Ta3Cr8Al (space group P3m1) / r2SCAN / V/N 13.4 Å³ per atom
MgK₂BrClI₂ (space group #71) / SevenNet-0 (machine-learned potential) / V/N 35.0 Å³ per atom
Ta₂BaO₆ (space group #162) / PET-OMat-S (machine-learned potential) / V/N 16.1 Å³ per atom
Pd₄Au₄Ge (space group #139) / r2SCAN+SOC / V/N 16.1 Å³ per atom
Ga₂S₂Te (space group #109) / AM05 / V/N 26.1 Å³ per atom
ordered In₂S₂Te₀.₅Se₀.₅ (space group #44) / HSE06 / V/N 32.1 Å³ per atom
Ti5NbSn2 (space group I4/mmm) / r2SCAN / V/N 18.2 Å³ per atom
TaAl (space group Cmcm) / PBEsol / V/N 16.4 Å³ per atom
Sc₂Te (space group #12) / r2SCAN+rVV10 / V/N 26.2 Å³ per atom
NaKTeBr₆ (space group #149), -0.5% uniaxial strain along [11-20] / r2SCAN / V/N 36.6 Å³ per atom
Ni₀.₂₅Cr₀.₇₅B (space group #63), substitutionally disordered alloy / r2SCAN / V/N 8.3 Å³ per atom
K₇TaS₆O₂₄ (space group #148) / r2SCAN / V/N 16.3 Å³ per atom; vs measured: volume = 15.80 Å³/atom (diffraction)
TaYbEu₂O₆ (space group #12) / r2SCAN / V/N 13.8 Å³ per atom
Ni₂NbTi (space group #123) / r2SCAN / V/N 13.7 Å³ per atom
hexagonal TiB₂, -1.5% uniaxial strain along [11-20] / r2SCAN+rVV10 / V/N 8.4 Å³ per atom; vs measured: unstrained TiB2 (P6/mmm): volume = 8.59 Å³/atom (diffraction)
Zr₂Hf₂N₃ (space group #12) / r2SCAN / V/N 13.5 Å³ per atom
Y4SiTe3 (space group Cmmm) / r2SCAN / V/N 28.5 Å³ per atom
InHf₃N (space group #221) / rVV10 / V/N 18.4 Å³ per atom
SnCu₂Zr (space group #194), -3.6% biaxial strain in the (0001) plane / PBEsol / V/N 15.9 Å³ per atom
BaGe₂O₄ (space group #14) / r2SCAN / V/N 17.7 Å³ per atom
Al₂Co₃ (space group #123), +1.5% biaxial strain in the (001) plane / MEAM (force field) / V/N 11.8 Å³ per atom
AlB₃As₄ (space group #160) / SCAN+rVV10 / V/N 15.7 Å³ per atom
Ba2Mg4PbSn3 (space group P-4m2) / PBEsol / V/N 28.8 Å³ per atom
Ge₃P₅ (space group #8) / HSE06 / V/N 25.8 Å³ per atom
WVSe₂Te₂ (space group #187) / r2SCAN+rVV10 / V/N 23.1 Å³ per atom
MoNiO₃ (space group #11) / r2SCAN+U / V/N 10.8 Å³ per atom
SnZr₂SSe₅ (space group #8) / rev-vdW-DF2 / V/N 25.3 Å³ per atom
AlI₂Br (space group #12) / r2SCAN+D3(BJ) / V/N 41.7 Å³ per atom
TaGe₂ (space group #180) / PBEsol / V/N 15.8 Å³ per atom; vs measured: volume = 15.79 Å³/atom (diffraction)
Ca2Ge (space group Fm-3m) / PBEsol / V/N 30.0 Å³ per atom; vs measured: Ca2Ge (P63mc): volume = 31.39 Å³/atom (diffraction)
Rb2PuBr6 (space group P4/mnc) / r2SCAN+rVV10 / V/N 35.0 Å³ per atom
Ni₄SrO₈ (space group #2) / r2SCAN+U / V/N 12.6 Å³ per atom